Simulation summary

1. non-crystalline Si₂N₂O, indium substitutional on silicon, site-averaged: HSE06 (remark: this method missed its lab check in oxides; a learned potential made the glass; only 3 of 6 sites gave a value) vertical (Franck–Condon) -2 → -1 transition level above the VBM 2.31 eV, unrelaxed charge transition level, energy below E_CBM, -2 → -1 in the -2 geometry 2.27 eV
2. SrPdGa₃ (Cmcm): r2SCAN (remark: without LO-TO splitting) maximum zone-center phonon frequency (no LO-TO splitting) 211 cm⁻¹
3. Li₂HfO₃ (C2/c), p-type carriers: r²SCAN + SOC S at carrier concentration 1e+18 cm⁻³ and T = 600 K 769 μV/K, S at carrier concentration 1e+19 cm⁻³ and T = 600 K 571 μV/K, S at carrier concentration 1e+20 cm⁻³ and T = 600 K 378 μV/K, S at carrier concentration 1e+21 cm⁻³ and T = 600 K 211 μV/K
4. RuZn₇ (Fm3̄m), +2% strain applied along the [001] axis: r2SCAN DOS near EF (about ±0.2 eV) 0.468 states/eV per atom, axial stress under uniaxial loading (tensile positive) 2.067 GPa
5. Pd₃S (Cmcm): r2SCAN average linear thermal expansion coefficient at 300 K 10.9 10⁻⁶/K, mean linear CTE at 300 K (full QHA) 11.7 10⁻⁶/K, electronic part of the thermal expansion 0.2 10⁻⁶/K, average Gruneisen parameter at 300 K 1.36, isochoric temperature derivative of pressure at 300 K 3.4 MPa/K, ZPE-induced relative change in equilibrium volume 0.37 % of volume
6. ordered Zr₀.₁₂₅Ti₀.₈₇₅N (Fm3̄m): linear response in r²SCAN electron-phonon mass enhancement parameter λ 0.81
7. TiCoNiSi (F4̄3m): r2SCAN (remark: With all its spins parallel, the crystal lies 52 meV per spin above this order in r2SCAN, which is far more than in the model. So its spins don't follow the model, and none of these values can be relied on) TMF 151 K
8. Li₃LuSb₂ (P3̄m1): r2SCAN r2SCAN gap without SOC 0.05 eV
9. Li₂TlAsBr₆ (R3̄): r²SCAN+rVV10 shifted to the HSE06 gap refractive index at 589 nm (E ⊥ c) 2.31, refractive index along the c axis at 589 nm 2.36
10. Na₃AgCl₄ (I4/mmm): r2SCAN formation energy relative to the convex hull 1 meV per atom, cohesive energy 3.14 eV/atom, mass density 3.03 g cm⁻³
11. Ca₂NiSbO₆ (P1̄): r²SCAN+U (remark: the magnetic order is undecided) largest site-resolved magnetic moment 1.10 μ_B, volume magnetization μ0M 0.10 T, E(lowest non-FM order) − E(FM) 1 meV per magnetic atom
12. LaInAs (P4/nmm): r²SCAN+rVV10 formation energy from the elements -1.17 eV/atom
13. Fr₂Tl₃Sb (C2/c): r2SCAN antimony 5p band centre (filled states only, Fermi level at zero) -1.60 eV
14. La₂SnTe₂ (P4/nmm): r2SCAN net magnetic moment μ 0.00 μB/atom
15. AuCuIn₂O₄ (P6̄m2), P = 4 GPa: PBEsol lowest optical phonon frequency at Γ (imaginary shown as negative) 30.99 cm⁻¹
16. Rb2O2H2SeCl4 (Cmc21), electrons: r²SCAN + SOC S at carrier concentration 1e+18 cm⁻³ and T = 600 K -710 μV/K, S at carrier concentration 1e+19 cm⁻³ and T = 600 K -512 μV/K, S at carrier concentration 1e+20 cm⁻³ and T = 600 K -314 μV/K, S at carrier concentration 1e+21 cm⁻³ and T = 600 K -122 μV/K
17. RuCo₂CuAl₄ (R3̄m): rSCAN mean atomic volume 12.3 Å³ per atom
18. Ni₃Cu₃Zn₂B (P6̄2m): r2SCAN electric field gradient Vzz at B -0.21 ×10²¹ V/m², B-site field-gradient asymmetry parameter 0.00, magnitude of CQ(B) 0.202 MHz, position of the highest-frequency peak in the boron NQR spectrum 0.101 MHz
19. K₃MgZn₂P₃O₁₂ (C2): r2SCAN conduction-band effective mass 0.53 m_0
20. pyrochlore Tb₂Ti₂O₇: r2SCAN rigidity modulus 112 GPa, elastic modulus (E) 284 GPa, Poisson coefficient 0.27, mass density 6.74 g cm⁻³, B 207 GPa, elastic anisotropy (universal index) 0.01; vs lab value: density 6.7 g/cm³, bulk modulus 199 GPa (high-pressure X-ray diffraction)
21. RbAlThS₄ (P2₁/m): HSE06 theoretical direct band gap 3.36 eV, theoretical E_gap with SO coupling 3.11 eV, theoretical minimum direct band gap with spin-orbit coupling 3.36 eV
22. V₂Cu₃ (I4/mmm): PBEsol (remark: without LO-TO splitting) maximum zone-center phonon frequency (no LO-TO splitting) 277 cm⁻¹
23. SmNbO4 (C2/c): r2SCAN mass density 6.57 g cm⁻³, decomposition energy (negative if stable) -125 meV per atom
24. Hg₄Zn₂S₃Se₃ (P3m1): LDA theoretical band gap Eg 0.00 eV
25. ordered Ba₁.₅Sr₀.₅CuO₂Se (I4mm): PBEsol+DMFT largest lasting magnetic moment of any d shell in the paramagnetic regime 0.016 μ_B, instantaneous d-shell moment (maximum over sites) 0.321 μ_B, m*/m_band 1.001
26. ThPaSbN2 (I4mm): r2SCAN electron DOS mass mde 0.86 m_0, Nc at 300 K 2e+19 per cm³, energy of the next conduction band above the lowest one 0.16 eV, hole mass 0.39 m_0, density of states effective mass of holes 2.1 m_0, effective density of states in the valence band at 300 K 7.9e+19 per cm³
27. AgGaS₂ (101) (I4̄2d)/MgAl₂O₄ (100) (Fd3̄m) junction: r²SCAN+rVV10 shortest distance across the interface 1.83 angstrom
28. C₉H₁₄CdKN₃O₁₀ (P1̄): r²SCAN+rVV10 elastic constant C24 6.3 GPa, elastic constant C25 5.8 GPa, elastic constant C26 16.0 GPa, elastic constant C34 11.8 GPa, elastic constant C35 7.5 GPa, elastic constant C36 9.8 GPa
29. IF₇ (Aea2): r²SCAN+rVV10 conduction-band effective mass 1.20 m_0
30. SrCu₄Si (Cmmm): r2SCAN formation energy from the elements -0.17 eV/atom
31. Ca₃MgS₄ (P4/mmm): r2SCAN Fröhlich polaron constant α of conduction electrons 3.09, electron-polaron binding energy Eb 94 meV, electron polaron effective mass 1.1 m_0, hole Fröhlich parameter αh 3.61, hole polaron binding energy 110 meV, m_pol (holes) 2.0 m_0
32. AgRuH₂Cl₈ (P1̄): r²SCAN+rVV10 formation energy relative to the convex hull 11 meV per atom, cohesive energy 2.76 eV/atom, mass density 3.11 g cm⁻³